First-principles data

optB88-vdW predicts that trigonal Ag2TeI6 (space group P-31m) has a lowest optical phonon frequency at Γ (imaginary shown as negative) of 20.45 cm-1. hybrid DFT (HSE06) gives tetragonal AuCoBa2N (space group P4/mmm) a lowest optical phonon frequency at Γ (imaginary shown as negative) of 41.23 cm-1. DFT (PBEsol) predicts that BaAgSn (space group P4/nmm) has a lowest optical phonon frequency at Γ (imaginary shown as negative) of 37.01 cm-1, a phonon-induced electrical resistivity parallel to the basal plane at 300 K of 46.05 μΩ·cm, a phonon-limited electrical resistivity ρ_c at 300 K of 601.9 μΩ·cm, an electron-phonon coupling constant λ of 0.576 and a conduction-electron mean free path at 300 K of 3.745 nm. DFT (r2SCAN) gives tetragonal AlTiSe (space group P4/nmm) (using the ZrAlSe cell parameters) a lowest optical phonon frequency at Γ (imaginary shown as negative) of 72.02 cm-1. r2SCAN+D3(BJ) gives CdI2-type SiS2 (space group P-3m1) (ε_[11-20] = +0.75%, uniaxial) a lowest optical phonon frequency at Γ (imaginary shown as negative) of 239.7 cm-1. hybrid DFT (HSE06) predicts that AgNCO (space group R3m) has a lowest optical phonon frequency at Γ (imaginary shown as negative) of 55.33 cm-1. DFT (r2SCAN) gives Ruddlesden-Popper SnBa2O4 (space group I4/mmm) a lowest optical phonon frequency at Γ (imaginary shown as negative) of 90.73 cm-1. DFT (PBEsol) gives cubic Hf3MgO4 (space group Pm-3m) a lowest optical phonon frequency at Γ (imaginary shown as negative) of -330.4 cm-1. hybrid DFT (HSE06) predicts that cubic TlPN2 (space group Fd-3m) (remark: doubtful) has a lowest optical phonon frequency at Γ (imaginary shown as negative) of -161.4 cm-1. PET-OMat-S+D3(BJ) (machine-learned potential) predicts that monoclinic InBiSb2S6 (space group Cm) (under 8 GPa pressure) has a lowest optical phonon frequency at Γ (imaginary shown as negative) of 46.94 cm-1. DFT (LDA) gives orthorhombic PdKCsCl4 (space group Pmmm) a lowest optical phonon frequency at Γ (imaginary shown as negative) of 68.66 cm-1. rVV10 gives trigonal Ge2SSeTe2 (space group P3m1) (using the Sn2SSeTe2 cell parameters) a lowest optical phonon frequency at Γ (imaginary shown as negative) of -110.2 cm-1. PET-MAD-S 1.6+D3(BJ) (machine-learned potential) predicts that trigonal Ga4TeS3 (space group P3m1) has a lowest optical phonon frequency at Γ (imaginary shown as negative) of 22.45 cm-1. DFT (r2SCAN) gives tetragonal NiFe5 (space group P4/mmm) (ε_[001] = +1.5%, uniaxial) (remark: not the ground state) a lowest optical phonon frequency at Γ (imaginary shown as negative) of 78.43 cm-1. PET-MAD-S 1.6 (machine-learned potential) predicts that cubic AuZrMgLi (space group F-43m) has a lowest optical phonon frequency at Γ (imaginary shown as negative) of 123.1 cm-1. DFT (PBEsol) gives orthorhombic PtCaH4 (space group Immm) a lowest optical phonon frequency at Γ (imaginary shown as negative) of 98.18 cm-1. SevenNet-0 (machine-learned potential) gives tetragonal NiGdSi (space group I41md) a lowest optical phonon frequency at Γ (imaginary shown as negative) of 75.10 cm-1. SevenNet-0 (machine-learned potential) predicts that monoclinic TlNa2KBrCl3 (space group Pm) (+3% (001) biaxial strain, out-of-plane dimension fixed) has a lowest optical phonon frequency at Γ (imaginary shown as negative) of 33.85 cm-1. DFT (PBEsol) gives rhombohedral Al6TeO12 (space group R-3) a lowest optical phonon frequency at Γ (imaginary shown as negative) of 227.7 cm-1. DFT (PBEsol) predicts that Pd2InHf (space group P4/mmm) (on the lattice of Pd2InAl) has a lowest optical phonon frequency at Γ (imaginary shown as negative) of 121.0 cm-1. DFT (PBEsol) predicts that tetragonal Bi2CuFeAg2O8 (space group P-4) has a lowest optical phonon frequency at Γ (imaginary shown as negative) of 35.68 cm-1. PET-OMAD-S (machine-learned potential) predicts that ZnCd4S2Se3 (space group R3m) (-1% biaxial strain in the (0001) plane) has a lowest optical phonon frequency at Γ (imaginary shown as negative) of 24.73 cm-1. DFT (PBEsol) predicts that orthorhombic Mn2MgSe2Te (space group Imm2) (remark: not the ground state) has a lowest optical phonon frequency at Γ (imaginary shown as negative) of 48.72 cm-1. DFT (PBEsol) predicts that rhombohedral InAg5 (space group R32) has a lowest optical phonon frequency at Γ (imaginary shown as negative) of 70.31 cm-1. AM05 predicts that hexagonal Mg3BN3 (space group P63/m) has a lowest optical phonon frequency at Γ (imaginary shown as negative) of 231.0 cm-1. SevenNet-0 (machine-learned potential) gives tetragonal PbCs2Cl2Br2 (space group I4/mmm) a lowest optical phonon frequency at Γ (imaginary shown as negative) of 20.84 cm-1. rev-vdW-DF2 predicts that trigonal SbSeI (space group P3m1) has a lowest optical phonon frequency at Γ (imaginary shown as negative) of 71.21 cm-1, an average lattice thermal conductivity at 300 K of 2.226 W m-1 K-1, an in-plane (⊥ c) lattice thermal conductivity at 300 K of 2.924 W m-1 K-1 and an isotropic average of the lattice thermal conductivity tensor at 300 K in the absence of isotopic disorder of 2.235 W m-1 K-1. DFT (PBEsol) gives tetragonal Ti3HfC2N2 (space group P4mm) a lowest optical phonon frequency at Γ (imaginary shown as negative) of 148.1 cm-1. DFT (r2SCAN) gives tetragonal AuHfSc2 (space group P4/mmm) (using the Sc2HfCu cell parameters) a lowest optical phonon frequency at Γ (imaginary shown as negative) of 85.92 cm-1. N12 predicts that tetragonal SnWHf (space group I4/mmm) has a lowest optical phonon frequency at Γ (imaginary shown as negative) of 68.09 cm-1. DFT (r2SCAN) gives α-PbO2-type GeO2 a lowest optical phonon frequency at Γ (imaginary shown as negative) of 199.3 cm-1, an average lattice thermal conductivity at 300 K of 28.61 W m-1 K-1 and an isotropic average of the lattice thermal conductivity tensor at 300 K in the absence of isotopic disorder of 29.68 W m-1 K-1. Experimentally, GeO2 (P42/mnm) has a thermal conductivity of 52.9 W/(m K) (film, 1100 nm, along c, 300 K, time-domain thermoreflectance). hybrid DFT (HSE06) gives cubic InPdRuLi (space group F-43m) a lowest optical phonon frequency at Γ (imaginary shown as negative) of 159.9 cm-1.